DFT results

Measurements on unstrained BAs (cubic (zinc blende), F-43m) find a band gap of 1.82 eV (single crystal, 300 K, UV-visible absorption).
Q: What does HSE06@PBE give for cubic BAs (uniaxial strain ε = +1.2% along [111])?
A: The calculated E_g is 1.80 eV.

Task: estimate the r2SCAN+D3(BJ) result for trigonal SnMg2S3 (10-10) (space group P-3m1, no. 164) (16.4 Å slab).
Answer: calculated E_g 1.05 eV

Q: What does HSE06@PBE give for monoclinic Al6P3Sb2As (100) (space group C2, no. 5) (6.1 Å slab)?
A: The calculated E_g is 1.00 eV.

Task: estimate the PBE0 result for monoclinic NbLi3O4 (space group C2, no. 5).
Answer: calculated E_g 5.38 eV

Q: What does HSE06 give for cubic Ta2SrCl12 (space group Pa-3, no. 205)?
A: The calculated E_g is 4.14 eV.

Q: What does LDA give for a sheet of CoCl2 (isotropic in-plane strain of +2.4%)?
A: The calculated E_g is 0.00 eV.

Q: What does r2SCAN+rVV10 give for monoclinic AlRbCs2Cl6 (space group C2/m, no. 12) (spin-unpolarized)?
A: The calculated E_g is 5.36 eV.

In experiments on CdCa2P2 (Cmc21), the optical gap is 1.98 eV (at an unstated temperature, by optical measurements).
Task: estimate the DD-r2SCANH with spin-orbit coupling result for orthorhombic CdCa2P2 (space group Cmc2_1, no. 36).
Answer: calculated E_g 2.22 eV

Task: estimate the HSEsol result for triclinic Sn2ScCsTe6 (space group P1, no. 1).
Answer: calculated E_g 1.58 eV

Q: What does HSE06 give for rhombohedral PbLiBr3 (space group R3c, no. 161)?
A: The calculated E_g is 4.30 eV.

Q: What does rSCAN give for tetragonal ZrHfN2 (space group P4mm, no. 99) ((001)-plane biaxial strain: +2%)?
A: The calculated E_g is 0.00 eV.

Task: estimate the r2SCAN result for hexagonal Mo3RuN4 (space group P-6m2, no. 187) (lattice parameters set to TaMo3N4 values).
Answer: calculated E_g 0.00 eV

Q: What does r2SCAN+rVV10 give for tetragonal PbRb (space group I4_1/acd, no. 142)?
A: The calculated E_g is 0.74 eV.

Q: What does HSE06 give for orthorhombic Hf2CdSrO6 (space group Pmc2_1, no. 26)?
A: The calculated E_g is 4.57 eV.

Q: What does r2SCAN give for trigonal Al2WV3C2 (space group P3m1, no. 156)?
A: The calculated E_g is 0.00 eV.

Task: estimate the r2SCAN0 result for hexagonal BeLiKF4 (space group P6_3, no. 173).
Answer: calculated E_g 10.46 eV

Task: estimate the HSE06 result for tetragonal Be4SrBaN4 (space group I422, no. 97).
Answer: calculated E_g 2.62 eV

Task: estimate the HSE06 result for 1T-TiLiSe2.
Answer: calculated E_g 1.12 eV

Q: What does SCAN give for trigonal VTiBa2S6 (space group P-3m1, no. 164)?
A: The calculated E_g is 0.00 eV.

Task: estimate the HSE06 result for hexagonal NaSe (space group P6_3/mmc, no. 194).
Answer: calculated E_g 1.41 eV

Task: estimate the HSE06@PBE result for Na2Cd3Se3S (space group R3m).
Answer: calculated E_g 1.83 eV

Q: What does HSE06@PBE give for the (11-20) surface of PbSnSe2 (space group R-3m) (8.5 Å film)?
A: The calculated E_g is 1.24 eV.

Q: What does r2SCAN give for Ta2NbN3 (space group R32) (+3.6% biaxial strain in the (0001) plane, other dimensions held)?
A: The calculated E_g is 0.00 eV.

Q: What does SCAN give for tetragonal Re2WO9 (space group P4/mmm, no. 123)?
A: The calculated E_g is 0.00 eV.